We ran HSE on mercury sulfide [No. 63] and found that its calculated smallest direct gap is 2.90 eV. Experiment gives HgS (cinnabar (alpha), P3121) a band gap of 2.1 eV (direct).
When lead(II) bromide [No. 11] is calculated with r²SCAN, the calculated smallest direct gap is 3.38 eV. Experimentally, PbBr2 (Pnma) has an optical gap of 3.93 eV (8 K, two-photon excitation spectroscopy).
When MnVSe [No. 216] is calculated with GGA-PBE, the calculated smallest direct gap is 0.41 eV.
We ran GGA-PBE on α-gallium(III) oxide [No. 167] and found that its calculated smallest direct gap is 2.63 eV. In the lab, it shows a smallest direct gap of 5.3 eV (α (corundum)).
When Li2SrSiS4 [No. 121] is calculated with r²SCANh, the calculated smallest direct gap is 3.81 eV, the crystallographic density Dx is 2.62 g cm⁻³ and the formation energy ΔEcp relative to the most competing phases is -26 meV atom⁻¹. Experiment gives it a band gap of 3.94 eV (powder, 295 K, diffuse reflectance) and a density of 2.661 g/cm³ (tetragonal, X-ray density).
We ran PBE+U on lithium cobalt phosphate [No. 7] and found that its calculated smallest direct gap is 3.55 eV. As measured, LiCoPO4 (Pnma) has an optical gap of 4.6 eV (powder, main absorption edge in diffuse reflectance).
We ran HSE on Cs2Tl7F9 [No. 146] and found that its calculated smallest direct gap is 4.13 eV.
When MgIn2F4 [No. 44] is calculated with r²SCAN, the calculated smallest direct gap is 2.95 eV.
We ran HSE on copper silver selenide [No. 63] and found that its calculated smallest direct gap is 1.44 eV.
When GaTeCl [No. 36] is calculated with r²SCAN+rVV10, the calculated smallest direct gap is 2.77 eV.
We ran HSE on B-tantala and found that its calculated smallest direct gap is 4.94 eV. Experimentally, Ta2O5 (Amm2) has a band gap of 4.0 eV (powder, diffuse reflectance).
We ran HSE on LiScBr4 [P2/c] and found that its calculated smallest direct gap is 4.16 eV.